Simulation summary

## Y₃Gd₅O₁₂ (I2₁2₁2₁)
r2SCAN meta-GGA results
Gd 5d orbital occupancy per atom: 1.2
barycentre of the filled part of the Gd 5d band referenced to the valence band edge Ev: -2.04 eV
Gd 4f orbital occupancy per atom: 7.1
barycentre of the filled part of the Gd 4f band referenced to the valence band edge Ev: -1.84 eV
Y 4d orbital occupancy per atom: 1.2
barycentre of the filled part of the Y 4d band referenced to the valence band edge Ev: -2.05 eV

## AgBaSb (P6₃/mmc), C atom occupying a Sb lattice site (CSb), growth conditions giving the lowest defect formation energy
r2SCAN+rVV10 with HSE06 band edges results
defect formation energy with EF halfway between the VBM and CBM: 3.58 eV

## C4H16Cl2N2O10 (P21/c)
r2SCAN+rVV10 results
convex hull distance ΔE_hull: 584 meV atom⁻¹
cohesive energy (E_coh): 3.61 eV/atom
volumetric mass density: 1.83 g/cm^3

## Fe₃Ta (I4̄2d)
r2SCAN meta-GGA results
maximum local moment m_max: 3.15 μ_B
saturation magnetization: 1.47 T
modulus of the electron spin polarization P(EF): 4 %
energy change from FM to the most stable non-FM ordering: 137 meV per magnetic atom

## SbO₂F (P2₁/c)
r2SCAN meta-GGA results
bulk elastic modulus: 49 GPa

## Zr3Rh (Pm-3n)
HSE06 hybrid DFT results
min. optical phonon freq. at Γ (imag. as negative): 52.74 cm⁻¹

## Au₃Mg (Cmcm)
r2SCAN meta-GGA results
shear modulus: 34.1 GPa
E-modulus: 93.8 GPa
Poisson ratio (ν): 0.38
volumetric mass density: 14.8 g/cm^3
incompressibility K: 127 GPa
universal anisotropy index (5G_V/GR + KV/KR − 6): 0.21

## AlFe₄Zr (F4̄3m)
r2SCAN meta-GGA results
fraction of the positive contribution to thermal expansion canceled by modes with negative Grüneisen parameters at 300 K (r2SCAN): 0.00 %
mean linear thermal expansion coefficient at 300 K within the full quasi-harmonic approximation (r2SCAN): 19.1 ppm/K

## CaCo₂P₂O₈ (C2/c)
r2SCAN+U results
Co 3d orbital occupancy per atom: 7.2
barycentre of the filled part of the Co 3d band referenced to the valence band edge Ev: -2.64 eV
P 3p orbital occupancy per atom: 1.0
barycentre of the filled part of the P 3p band referenced to the valence band edge Ev: -5.76 eV
O 2p orbital occupancy per atom: 5.1
barycentre of the filled part of the O 2p band referenced to the valence band edge Ev: -3.56 eV

## PtPdSi (F-43m)
MACE-MPA-0 (machine-learned potential) results
Hill-averaged shear modulus GH: 48.81 GPa
E_VRH: 133.3 GPa
elastic modulus C11: 234.2 GPa
elastic modulus C12: 130.7 GPa
elastic modulus C44: 46.96 GPa
Voigt-Reuss-Hill Poisson ratio ν_VRH: 0.365

## GaTlSSe (C2/m), uniaxial strain ε = -3% along [100]
rVV10 results
min. optical phonon freq. at Γ (imag. as negative): 28.94 cm⁻¹

## Ga₁₀IrLa₂ (I4/mmm)
r2SCAN meta-GGA results
average Bader volume of La: 23.2 Å3
average Bader volume of Ir: 23.0 Å3
average Bader volume of Ga: 18.4 Å3

## NiBa₄O₅ (P4/nmm)
r2SCAN, with HSE06's ε∞ results
static dielectric constant ε0: 37.4

## VTa₅ (P4/mmm)
r2SCAN meta-GGA results
density of states within about 0.4 eV of the Fermi energy: 1.339 states/eV per atom

## BaSe3 (P-421m), +2.4% uniaxial strain along [100]
sX-LDA results
calculated electronic band gap: 1.41 eV
measured: unstrained BaSe3 (P-421m): band gap 1.6 eV (powder, optical absorption edge)

## IrLaPO (P4/nmm)
r2SCAN meta-GGA results
remark: metallic, and in good metals electrons carry most of the heat
bulk-to-shear modulus ratio: 1.93
longitudinal sound velocity: 4.80 km/s
S-wave velocity VS: 2.66 km/s
mean sound velocity vm: 2.96 km/s
characteristic Debye temperature Θ: 341 K
minimum phonon thermal conductivity: 0.84 W/(m·K)

## non-crystalline lanthanum titanium hafnium oxide (Ti/(La+Ti+Hf) = 0.33, Hf/(La+Ti+Hf) = 0.29)
r2SCAN+rVV10 results
remark: a learned potential made the glass; this method failed its lab check; its conductivities tend to be low
Allen-Feldman thermal conductivity at 300 K: 0.773 W/(m·K)
Dth at 300 K: 0.330 mm²/s

## AgNi₂Y₃ (P4/mmm)
r2SCAN meta-GGA results
principal EFG component Vzz at the Ni site: 0.28 ×10²¹ V/m²
ηQ(Ni): 0.00
modulus of the nickel nuclear quadrupole coupling e²Qq/h: 1.09 MHz
position of the highest-frequency peak in the nickel NQR spectrum: 0.544 MHz
principal EFG component Vzz at the Ag site: -0.49 ×10²¹ V/m²
ηQ(Ag): 0.00

## Ti4CN3 (Amm2)
HSE06 hybrid DFT results
volume per atom: 9.9 Å³ per atom

## PdK₂Se₂ (Immm)
HSE06 + spin-orbit coupling results
intrinsic S at T = 900 K (DOS scattering model): -305 μV K⁻¹

## U₂YK₃O₉ (P3̄m1)
r2SCAN meta-GGA results
U 5f orbital occupancy per atom: 2.5
barycentre of the filled part of the U 5f band referenced to the valence band edge Ev: -1.81 eV
O 2p orbital occupancy per atom: 4.7
barycentre of the filled part of the O 2p band referenced to the valence band edge Ev: -1.79 eV

## rutile-type PdF2 (P42/mnm)
HSE06 hybrid DFT results
calculated electronic band gap: 3.23 eV

## Ir₆Y₂B (Fm3̄m)
r2SCAN meta-GGA results
DOS at EF: 0.40 per eV per atom

## NaCl (100)/InPO₄ (010) interface, lattice match 2
r2SCAN+rVV10 results
work of separation W_sep: 0.660 J/m²
smallest cross-interface atomic separation: 2.17 Å
interfacial dipole energy: -1.57 eV